DFT results

tetragonal ordered Hg0.25Cd0.75Te (#121)
functional: r²SCAN + SOC
remark: The undoped crystal's own electrons and holes change the coefficient by 10 μV/K or more up to 10¹⁸ per cm³ at 600 K and up to 10¹⁹ at 900 K, and the second set's often at heavier doping and lower temperature too. Those values hang on the gap, and on giving electrons and holes the same relaxation time. r2SCAN usually makes a gap too narrow. HSE06 gives these bands a gap of 0.87 eV
Seebeck tensor component Saa at 300 K without doping: -680 μV K⁻¹
Seebeck tensor component Saa at 600 K without doping: -325 μV K⁻¹
Seebeck tensor component Saa at 900 K without doping: -212 μV K⁻¹
Seebeck coefficient along c at zero doping and T = 300 K: -677 μV K⁻¹
Seebeck coefficient along c at zero doping and T = 600 K: -323 μV K⁻¹
Seebeck coefficient along c at zero doping and T = 900 K: -210 μV K⁻¹

tetragonal Mn2 Nb1 Ta1 (#123)
functional: r²SCAN
electron-phonon coupling parameter λep: 0.13
percentage of the electron-phonon coupling constant λ from the three lowest branches: 26 %
superconducting transition temperature: 0.00 K
superconducting Tc from anisotropic theory: 0.00 K
phonon-enhanced Sommerfeld coefficient: 2.7 mJ/(K² mol of formula units)
D(EF) including both spins: 0.26 per eV per atom

Au3As (Pmmn)
functional: HSE
calculated Eg: 0.0 eV

Be2SiO4 (R-3)
functional: revPBE+D3
calculated Eg: 6.1 eV
expt.: band gap 8.5 eV (single crystal, 300 K, estimate from VUV reflection and luminescence excitation spectra)